Simulation summary

| formula | space group | system | method | remark | result | measured |
|---|---|---|---|---|---|---|
| LaPd2B2C | I4/mmm | - | r2SCAN | - | DOS(EF) 0.32 per eV per atom | - |
| Mg3ZrRh4 | R-3m | - | PET-MAD-S 1.6 (machine-learned potential) | - | ΔHf -0.7 eV atom⁻¹ | - |
| amorphous Hf0.8Ca0.2O1.8 on 4H-SiC | - | - | r2SCAN | a learned potential made the glass | dielectric film density 7.705 g/cm³; ion-clamped dielectric constant of the insulator 3.815 | - |
| Ni3PtN | Pm-3m | - | HISS | - | calculated Eg 0.0 eV | - |
| Ba3Lu4O9 | R3 | - | r2SCAN | - | direction-averaged coefficient of linear thermal expansion (CLTE) at room temperature 9.1 ppm/K; mean coefficient of linear thermal expansion from 300 to 1000 K 10.1 ppm/K; mean linear CTE at room temperature (full QHA) 9.6 ppm/K; mode-averaged Grüneisen parameter ⟨γ⟩ at room temperature 1.47; (∂P/∂T)_V at room temperature 3.2 MPa/K; zero-point volume expansion 0.55 % of volume | - |
| trigonal CaMg2Bi2(0001) covered by orthorhombic Si2CN4(100) | - | - | r2SCAN+rVV10 | - | work of separation (WoS) 1.12 J/m²; minimum atom–atom distance between film and substrate 1.98 angstrom; dipole potential step across the interface 1.27 eV | - |
| H3Se2 | P1 | - | rev-vdW-DF2 | - | incompressibility 8 GPa | - |
| V4Mo | R-3m | - | r2SCAN | - | ΔHf -0.1 eV atom⁻¹ | - |
| pyrite FeS2 | Pa-3 | 57Fe Mössbauer spectrum | r2SCAN | - | isomer shift (IS) at the Fe site relative to α-Fe 0.30 mm/s; quadrupolar splitting for Fe -0.59 mm/s; electric field gradient Vzz at Fe -3.56 ×10²¹ V/m²; iron electric field gradient (EFG) asymmetry parameter 0.00 | - |
| HgCd2Zn3Te6 | P3m1 | - | HISS+SOC | - | incompressibility 47 GPa | - |
| Sc3GeTe2 | P-3m1 | on the lattice of Y3GeTe2 | r2SCAN | - | phonon-limited in-plane resistivity ρab at room temperature 59.53 uOhm cm; phonon-induced electrical resistivity in the c direction at room temperature 70.92 uOhm cm; electron-phonon coupling strength λ 0.349; conduction-electron mean free path at room temperature 4.204 nm | - |
| ZnCN2 | I-42d | - | G0W0 with the Bethe-Salpeter equation (from r2SCAN) | estimated for the indirect exciton, with the direct one at 5.33 eV | calculated G0W0+BSE optical gap 4.89 eV | band gap 4.32 eV (indirect gap) |